First-principles data

NbWO2Cl6 (No. 44) | r2SCAN+rVV10 | calculated VBM–CBM gap: 0.22 eV
smithsonite (ZnCO3) | GW (G₀W₀@PBEsol) | calculated VBM–CBM gap: 6.16 eV
antifluorite Na2Se, +1% biaxial strain in the (001) plane | PBE | calculated VBM–CBM gap: 1.97 eV
Cs2CaF4 (I4/mmm) | HSE06 | calculated VBM–CBM gap: 8.30 eV
RaZrO3 (No. 221) | HSE06 | calculated VBM–CBM gap: 4.69 eV
Pr10Si6O20(CN2)N4 (No. 1) | HSE06 (remark: 4f levels left out) | calculated VBM–CBM gap: 4.56 eV
Na6TaNbSe8 (F-43m) | HSE06 | calculated VBM–CBM gap: 3.39 eV
MgGeN2 (No. 166) | GLLB-SC | calculated VBM–CBM gap: 4.33 eV; vs measured: MgGeN2 (Pna21): band gap 4.28 eV (film, optical transmittance)
TiV2O4 (No. 227) | r2SCAN+U | calculated VBM–CBM gap: 1.32 eV
NpAs (No. 225) | PBE | calculated VBM–CBM gap: 0.00 eV
Li3TiSbO6 (No. 5) | DD-r2SCANH with spin-orbit coupling | calculated VBM–CBM gap: 5.89 eV
La2IrAs (No. 225) | r2SCAN+rVV10 | calculated VBM–CBM gap: 0.00 eV
α-Mg3Sb2, -1% uniaxial strain along [11-20] | GW (G₀W₀@PBE) | calculated VBM–CBM gap: 0.57 eV; vs measured: unstrained Mg3Sb2 (α, P-3m1): band gap 0.82 eV (298 K)
NiCoS4 (No. 14) | PBE | calculated VBM–CBM gap: 0.00 eV
CdIn2Se4 (P-42m) | GW (G₀W₀@r2SCAN) | calculated VBM–CBM gap: 2.10 eV; vs measured: band gap 1.55 eV (photocurrent spectral response in a photoelectrochemical cell)
K3Li2Th3P4 (No. 166) | r2SCAN+rVV10 | calculated VBM–CBM gap: 0.00 eV